1. CaSnO3 in R-3, uniaxial strain ε = -2% along [11-20]: CAM-B3LYP min. optical phonon freq. at Γ (imag. as negative) 160.9 cm^-1
2. Pr2Fe2Si2C in C2/m: r²SCAN mean Bader charge on praseodymium atoms 1.56 e, mean Bader charge on iron atoms -0.07 e, mean Bader charge on silicon atoms -0.78 e, mean Bader charge on carbon atoms -1.42 e
3. C32H34N2O2S2 in P-1: PBEsol+D3(BJ) (remark: doubtful: the cell isn't fully relaxed) mean atomic volume 8.5 Å³/atom [lab value: volume = 9.44 Å³/atom (173 K, diffraction)]
4. a-Fe78Co12P10: r²SCAN (remark: a learned potential made the glass; some cells are partly ordered) material density 7.49 g/cm^3
5. Ba6RhI3Br2 in C2/m: HSE06 calculated electronic band gap 0.00 eV
6. Sc2Co4BCSi2 in Amm2: HSE06 (remark: without LO-TO splitting) highest phonon wavenumber at q = 0 (without LO–TO splitting) 548 cm^-1
7. Hf4AuC2Sb in P-6m2: r²SCAN elastic constant C11 242 GPa, elastic constant C12 117 GPa, elastic constant C13 110 GPa, elastic constant C33 282 GPa
8. C8H18N2O4 in C2/m, at 1.5 GPa: r2SCAN+D3(BJ) (V − V0)/V0 -7.690 %